| Formula | Space group | System | Functional | Volume [Å³/atom] | measured |
|---|---|---|---|---|---|
| delafossite AgLuO₂ | - | - | SevenNet-0 (machine-learned potential) | 15.8 | - |
| ordered Ba₀.₅Sr₀.₅Ni₂ | No. 71 | - | HISS | 20.6 | - |
| Si₃Ge₆C | No. 160 | +1% strain applied along the [0001] axis | DFT-r2SCAN | 19.9 | - |
| NiCo₂Lu | No. 123 | - | PET-OMat-S (machine-learned potential) | 13.8 | - |
| Al₂Fe₅ | No. 166 | - | DFT-PBEsol | 11.6 | - |
| HfSb2 | P4/nmm | - | r2SCAN+rVV10 | 23.9 | HfSb2 (Pnnm): volume 24.00 Å³/atom (diffraction) |
| barium aluminum tantalate (Ba₂AlTaO₆) | No. 225 | - | DFT-r2SCAN | 12.7 | - |
| Sn2O3 | R-3 | - | optB86b-vdW | 17.1 | - |
| PtWV₆ | No. 139 | - | DFT-PBEsol | 13.4 | - |
| alpha-ThSi2-type LaSi2 | I41/amd | - | DFT-HSE06 | 21.7 | - |
| CoCeSb₂ | No. 129 | - | r2SCAN+rVV10 | 22.9 | - |
| Ag₃Ni₁₂Co | No. 123 | - | DFT-PBEsol | 11.5 | - |
| Al₄Au₇Y₃ | No. 12 | - | DFT-r2SCAN | 19.4 | - |
| nickel dichromate (NiCr₂O₇) | No. 4 | - | r2SCAN+U | 14.9 | - |
| Sc6SnGeN | F-43m | - | DFT-PBEsol | 18.7 | - |
| TiMnRhGe | F-43m | - | DFT-PBEsol | 13.0 | - |
| CuBeP | No. 186 | - | MS1 | 13.6 | - |
| CuLa₂Si | No. 38 | - | r2SCAN+SOC | 25.5 | - |
| BaSrTe2 | P4/mmm | +1% uniaxial strain along [001] | DFT-PBEsol | 39.5 | - |
| thorium(IV) nitride (Th₃N₄) | No. 166 | - | DFT-r2SCAN | 17.0 | volume 16.94 Å³/atom (diffraction) |
| WV₆Y | No. 129 | - | DFT-r2SCAN | 16.3 | - |
| TiUNa₂O₆ | No. 146 | - | DFT-r2SCAN | 13.4 | - |
| InCo₂Ti₂ | No. 65 | - | DFT-r2SCAN | 15.5 | - |
| Zr₃Hf₄N | No. 182 | - | DFT-r2SCAN | 20.4 | - |
| 6H-SiC | P63mc | - | r2SCAN0 | 10.2 | volume 10.36 Å³/atom (6-layer polytype, diffraction) |
| MoF5 | C2/m | - | vdW-DF-cx | 15.7 | volume 14.65 Å³/atom (diffraction) |
| C₁₀H₁₄F₃NO₃S | No. 4 | - | r2SCAN+rVV10 | 9.5 | - |
| lanthanum gallogermanate (La₃Ga₅GeO₁₄) | No. 143 | - | DFT-r2SCAN | 12.9 | - |
| OsLa₂LiO₆ | No. 14 | - | SevenNet-0 (machine-learned potential) | 12.9 | - |
| PbZr₂P | No. 194 | biaxially strained by -0.5% in the (101̄0) plane | DFT-r2SCAN | 21.8 | - |
| InAu₅P | No. 123 | - | vdW-DF2 | 21.9 | - |
| Zr2CuAl2 | C2/m | - | DFT-r2SCAN | 18.1 | - |